{"compound": "Sr2ZnTeS5", "space_group": "Cmc21", "method": "r2SCAN", "remark": "has imaginary modes; without LO-TO splitting", "highest phonon wavenumber at q = 0 (without LO–TO splitting) [cm-1]": 338}
{"compound": "rhombohedral CoPtCu5", "space_group": "R3m", "method": "MACE-MPA-0 (machine-learned potential)", "remark": "without LO-TO splitting", "highest phonon wavenumber at q = 0 (without LO–TO splitting) [cm-1]": 236}
{"compound": "tetragonal Cr10FeCo", "space_group": "I4/mmm", "method": "SevenNet-0 (machine-learned potential)", "remark": "without LO-TO splitting", "highest phonon wavenumber at q = 0 (without LO–TO splitting) [cm-1]": 212}
{"compound": "tetragonal Cs4TlI4Cl", "space_group": "I4", "method": "r2SCAN", "remark": "without LO-TO splitting", "highest phonon wavenumber at q = 0 (without LO–TO splitting) [cm-1]": 104}
{"compound": "rhombohedral YOF", "method": "r2SCAN", "remark": "without LO-TO splitting", "highest phonon wavenumber at q = 0 (without LO–TO splitting) [cm-1]": 484}
{"compound": "orthorhombic SrCaMgBiSb", "space_group": "Cmc2_1", "method": "PBEsol", "remark": "without LO-TO splitting", "highest phonon wavenumber at q = 0 (without LO–TO splitting) [cm-1]": 252}
{"compound": "L12 Ag3In", "system": "shear strain of +1.8% between the [110] and [001] directions", "method": "r2SCAN", "remark": "without LO-TO splitting", "highest phonon wavenumber at q = 0 (without LO–TO splitting) [cm-1]": 148}
{"compound": "MgPbSn4Se6", "space_group": "P2/m", "method": "r2SCAN", "remark": "without LO-TO splitting", "highest phonon wavenumber at q = 0 (without LO–TO splitting) [cm-1]": 196}
{"compound": "rhombohedral CsBrCl2", "space_group": "R-3m", "method": "LDA", "remark": "without LO-TO splitting", "highest phonon wavenumber at q = 0 (without LO–TO splitting) [cm-1]": 282}
{"compound": "tetragonal InAlP2", "space_group": "I-42d", "system": "(001) in-plane biaxial strain of +3%, no out-of-plane cell relaxation", "method": "r2SCAN", "remark": "without LO-TO splitting", "highest phonon wavenumber at q = 0 (without LO–TO splitting) [cm-1]": 400}
{"compound": "rutile MnF2", "space_group": "P42/mnm", "method": "r²SCAN+U", "remark": "without LO-TO splitting", "highest phonon wavenumber at q = 0 (without LO–TO splitting) [cm-1]": 475, "experiment": "highest zone-centre phonon 476 cm⁻¹ (polarized Raman scattering at room temperature)"}
{"compound": "cubic CaFeO3", "space_group": "Pm-3m", "system": "lattice parameters set to BaFeO3 values", "method": "r2SCAN", "remark": "without LO-TO splitting", "highest phonon wavenumber at q = 0 (without LO–TO splitting) [cm-1]": 452}